First-principles data

| formula | space group | case | expt. | method | volume [Å³ per atom] |
|---|---|---|---|---|---|
| TlLi2I3 | #115 | - | - | PET-MAD-S 1.6 (machine-learned potential) | 34.4 |
| Zr2Ir4Zn3 | C2/m | - | - | r²SCAN | 15.5 |
| AlCu | #51 | - | AlCu (C2/m): volume 14.03 Å³/atom (diffraction) | SOGGA | 12.9 |
| YScGa2O6 | P-3 | - | - | MACE-MPA-0 (machine-learned potential) | 12.0 |
| In2Lu6N | #225 | - | - | PET-OMat-S (machine-learned potential) | 23.5 |
| LaCa12Sr3 | #123 | - | - | r²SCAN | 45.5 |
| perovskite HfCaS3 | - | - | - | r²SCAN | 21.9 |
| PbSi6C2Ge5 | #160 | - | - | N12 | 18.8 |
| Ta5Se4 | I4/m | - | - | r²SCAN | 18.5 |
| WMoSiGe3 | Cm | +0.5% uniaxial strain along [100] | - | GGA-PBEsol | 14.5 |
| MgHfPtZn | F-43m | -0.75% biaxial strain in the (001) plane | - | r²SCAN | 16.8 |
| Ta2MgN4 | #122 | - | - | r²SCAN | 12.2 |
| TlAgSeS | I212121 | - | - | r²SCAN+rVV10 | 26.8 |
| Cu4HgSn | C2/m | - | - | GGA-PBEsol | 14.7 |
| SiO2 | I-42d | - | SiO2 (P3221): volume 12.56 Å³/atom (diffraction) | SCAN+rVV10 | 14.6 |
| AlGeSe4 | #121 | - | - | r²SCAN+rVV10 | 26.1 |
| GaIn5N6 | #10 | - | - | MACE-MPA-0 (machine-learned potential) | 12.4 |
| SnAlTi4 | #187 | - | - | vdW-DF3-opt1 | 17.1 |
| Ba3MnHf2O9 | P-3m1 | - | - | r²SCAN+U | 13.6 |
| Y2CH2 | P-3m1 | - | volume 13.88 Å³/atom (diffraction) | r²SCAN+rVV10 | 13.9 |
| Ag2SeCl | #14 | - | - | r²SCAN | 22.4 |
| Hg5MgS3Se3 | #156 | - | - | CAM-B3LYP | 27.3 |
| Sn7PtSr16O32 | #10 | - | - | r²SCANh | 14.6 |
| In4GeSb2Te | #121 | - | - | HSE | 34.0 |
| K3TiF6 | P-1 | - | - | r²SCAN+U | 16.9 |
| AgCu4Al3 | P3m1 | - | - | MACE-MPA-0 (machine-learned potential) | 14.2 |
| TaMoSe2Te2 | P3m1 | - | - | rVV10 | 24.8 |
| C6H8N10S2Zn | #2 | - | volume 12.25 Å³/atom (295 K, diffraction) | r²SCAN+rVV10 | 11.4 |
| pyrochlore Hf2Y2O7 | - | - | - | GGA-PBEsol | 12.8 |
| Co2Ir2NbTi | #38 | - | - | r²SCAN | 13.4 |
| Cr2TlRb3O8 | #164 | - | - | r²SCAN | 19.0 |
| ZnTe | #194 | initial structure: P63/mmc | ZnTe (F-43m): volume 28.08 Å³/atom (diffraction) | GGA-PBEsol | 27.9 |